[r²SCAN] WMoRhAl5 (P4/mmm): bulk modulus = 171 GPa
[PBEsol] thortveitite-type Sc2Si2O7: bulk modulus = 167 GPa
[SevenNet-0 (machine-learned potential)] IrSi (Pm-3m) (remark: doubtful: the cell is unstable against strain in DFT): bulk modulus = 292 GPa
[r2SCAN+rVV10] Tl2Cu2HfTe4 (P42/mcm): bulk modulus = 32 GPa
[PBEsol] rock-salt AgCl (Fm-3m), at 4 GPa: bulk modulus = 77 GPa; vs lab value: AgCl (Fm-3m) at ambient pressure: bulk modulus = 44 GPa
[PBEsol] Y2CdHg (P4/mmm): bulk modulus = 69 GPa
[PBEsol] CaH2 (Fm-3m): bulk modulus = 46 GPa
[PET-OMAD-S (machine-learned potential)] RbO3I (R3m): bulk modulus = 25 GPa